* Cr2MnSe4 (space group C2/m, #12): DFT (r2SCAN) rms vibrational amplitude of manganese along a single axis at T = 0 K 0.051 Å, rms vibrational amplitude of chromium along a single axis at T = 0 K 0.042 Å, rms vibrational amplitude of selenium along a single axis at T = 0 K 0.041 Å
* WNi2RhPt2 (space group Pmc21): DFT (r2SCAN) total magnetic moment per atom 0.07 Bohr magnetons per atom
* Co2CsCl7 (space group P21/m, #11): r2SCAN+U+rVV10 E above hull 86 meV atom⁻¹, theoretical density 3.31 g/cm³
* Ti6RhAl2 (space group P-62m): DFT (r2SCAN) shortest Ti–Rh bond length 2.53 Å, shortest Ti–Al bond length 2.77 Å
* RuNiCoW (space group Pmmm, #47): DFT (r2SCAN) λ_dip (reflectance) 420 nm, dip reflectivity R_dip 63 %
* Sc2YS3 (space group P-3m1, #164): DFT (r2SCAN) C11 173 GPa, C12 55.0 GPa, C13 82.2 GPa, C33 148 GPa, C44 83.7 GPa, C14 34.0 GPa
* MnMg30BaO32 (space group P4/mmm, #123): r2SCAN+U shortest Mg–O bond length 1.90 Å, shortest Mn–O bond length 2.15 Å, shortest Ba–O bond length 2.38 Å
* Ga2Cu5Ni (space group Pbam, #55): DFT (r2SCAN) shortest Ni–Ga bond length 2.49 Å, minimum Cu–Cu interatomic distance 2.54 Å, shortest Cu–Ga bond length 2.54 Å
* IrSbTe4 (space group P21/m, #11): r2SCAN+rVV10 volume per atom 31.2 Å3/atom
* ScInTe3 (space group Cmc21), F on Te's site, site 4a at 0 0.4 0.69: hybrid DFT (HSE06) charge-state transition level (1+/0) referenced to the VBM 0.37 eV, charge-state transition level (1+/0) under the CBM 0.79 eV, charge-state transition level (0/1-) referenced to the VBM 0.57 eV, charge-state transition level (0/1-) under the CBM 0.59 eV
* SrCuTe0.5S0.5F (space group P4/nmm), random alloy: DFT (r2SCAN) (remark: The cell didn't keep the structure that is given, since its atoms moved up to 1.4 Å from their sites, so its values are those of a distorted form) average length of the copper–tellurium bonds in this structure 2.71 Å, average length of the copper–sulfur bonds in this structure 2.53 Å
* non-crystalline LaAlO3, carbon atom occupying an aluminum site, mean across sites: hybrid DFT (HSE06) (remark: this method failed its lab check; a learned potential made the glass) effective on-site correlation energy U at charge 0 -1.30 eV
* Al4NiSc (space group Pmma, #51): DFT (r2SCAN) Ni quadrupolar coupling magnitude 7.88 MHz, position of the highest-frequency peak in the nickel NQR spectrum 4.09 MHz
* Zn2Pt4Ti3 (space group C2/m, #12): DFT (r2SCAN) DOS at EF with SOC 0.71 per eV per atom, SOC-corrected cohesive energy 4.95 eV/atom
* Nb2Pd4InGa (space group Pmmm), +4.5% shear strain between [001] and [100]: DFT (LDA) density of states within about 0.2 eV of the Fermi energy 0.660 states/eV per atom
* non-crystalline WO3, sulfur atom occupying an oxygen site: hybrid DFT (HSE06) (remark: this method missed its lab check; a learned potential made the glass) standard deviation over sites of the vertical charge transition level above the VBM, charge +1 to +2 0.87 eV, standard deviation over sites of the vertical charge transition level above the VBM, charge +1 to 0 0.63 eV, standard deviation over sites of the vertical charge transition level above the VBM, charge 0 to +1 0.25 eV
* La6PtAu2N (space group P21/c): DFT (r2SCAN) density of states at the Fermi energy 0.76 per eV per atom
* Sn3GeS4 (space group Pm), at 300 K: r2SCAN+rVV10 lattice thermal conductivity along the a axis within a single 100 nm grain 1.2 W/(m K), grain-interior phonon thermal conductivity parallel to b at 100 nm grain size 3.2 W/(m K), κL along c in a single 100 nm grain 0.75 W/(m K)
* Sb3Te (space group Pmm2, #25): r2SCAN+rVV10 average net Bader charge per Sb atom 0.10 e, average net Bader charge per Te atom -0.29 e
* MgY4 (space group I4/mmm, #139): DFT (r2SCAN) shear modulus 24.1 GPa, Young's modulus of elasticity 60.4 GPa, transverse contraction ratio 0.25, theoretical density 4.05 g/cm³, bulk modulus of elasticity 40.6 GPa, universal anisotropy index A^U 2.3
* Ga2FeTa6 (space group P-62m, #189): DFT (r2SCAN) local magnetic moment on Fe 0.64 μB
* Pbcn W2C(101) on Pm-3m NiAl(111): r2SCAN+rVV10 interface separation energy 4.68 J/m2, shortest interfacial contact distance 1.99 Å, interfacial contact potential -0.14 eV
* La8CoNiRu2 (space group P2/m), 99Ru Mössbauer spectrum: DFT (r2SCAN) isomer shift at Ru nuclei with respect to a metallic Ru absorber 0.40 mm/s, nuclear quadrupole coupling constant of ruthenium 0.24 mm/s, principal component of the electric field gradient at the ruthenium site 3.11 ×10²¹ V/m², Ru quadrupolar asymmetry parameter ηQ 0.14
* TlBSe3 (space group Cc, #9), p-type carriers: r2SCAN + spin-orbit coupling (remark: The undoped crystal's own electrons and holes change the coefficient by 10 μV/K or more up to 10¹⁸ per cm³ at 900 K, and the second set's often at heavier doping and lower temperature too. Those values hang on the gap, and on giving electrons and holes the same relaxation time. r2SCAN usually makes a gap too narrow. HSE06 gives these bands a gap of 1.56 eV) Seebeck coefficient S at T = 300 K and doping concentration 1e+18 cm⁻³ 537 μV K⁻¹, Seebeck coefficient S at T = 300 K and doping concentration 1e+19 cm⁻³ 340 μV K⁻¹, Seebeck coefficient S at T = 300 K and doping concentration 1e+20 cm⁻³ 155 μV K⁻¹, Seebeck coefficient S at T = 300 K and doping concentration 1e+21 cm⁻³ 40 μV K⁻¹
* alpha-MoO3 (space group Pnma), Mo and O on each other's sites, charge: 0: r2SCAN+rVV10 (remark: ends as another defect, in which an exchanged atom lies far from the site that it was given) formation energy of a close antisite pair 7.71 eV
* Ni3GeS (space group Pmc21): DFT (r2SCAN) free-carrier plasma frequency 2.88 eV, Fermi velocity vF (rms) 2.99 ×10⁵ m/s, ρ0 × λ 18.6 ×10⁻¹⁶ Ω m², smallest principal plasma frequency 2.08 eV, Drude plasma energy (maximum over directions) 3.60 eV, figure of merit ρλ along the optimal transport axis 12.1 ×10⁻¹⁶ Ω m²
* RuCu2O4 (space group Imm2, #44): DFT (r2SCAN) theoretical density 6.55 g/cm³, energy above the lowest-energy combination of other phases 73 meV atom⁻¹, cohesive energy of the solid 4.51 eV/atom, density of states at the Fermi level 0.35 per eV per atom
* Pd3AuW2 (space group Pmm2, #25): WC density of states within about 0.2 eV of the Fermi energy 0.529 states/eV per atom
* NiW2B2 (space group Immm, #71), p-type carriers: r2SCAN + spin-orbit coupling (remark: The undoped crystal's own electrons and holes change the coefficient by 10 μV/K or more up to 10²¹ per cm³ at 300 K, up to 10²¹ at 600 K and up to 10²¹ at 900 K, and the second set's often at heavier doping and lower temperature too. Those values hang on the overlap, and on giving electrons and holes the same relaxation time. r2SCAN can close a real gap. HSE06 gives these bands no gap) (S²σ/τ)_max at T = 300 K 3.6 ×10¹⁰ W/(m K² s), (S²σ/τ)_max at T = 600 K 11 ×10¹⁰ W/(m K² s), (S²σ/τ)_max at T = 900 K 14 ×10¹⁰ W/(m K² s)
* SnSe3 (space group P-3m1): r2SCAN+rVV10 total magnetic moment per atom 0.00 Bohr magnetons per atom
* SrGeSe2 (space group Pmc21, #26), p-type carriers: r2SCAN + spin-orbit coupling (remark: The undoped crystal's own electrons and holes change the coefficient by 10 μV/K or more up to 10¹⁸ per cm³ at 900 K, and the second set's often at heavier doping and lower temperature too. Those values hang on the gap, and on giving electrons and holes the same relaxation time. r2SCAN usually makes a gap too narrow. HSE06 gives these bands a gap of 1.07 eV) (S²σ/τ)_max at T = 300 K 11 ×10¹⁰ W/(m K² s), (S²σ/τ)_max at T = 600 K 35 ×10¹⁰ W/(m K² s), (S²σ/τ)_max at T = 900 K 55 ×10¹⁰ W/(m K² s)
* YSi2 (space group Cmcm): DFT (r2SCAN) volume per atom 20.2 Å3/atom [experimental value: YSi2 (P6/mmm): volume 17.71 Å³/atom (diffraction)]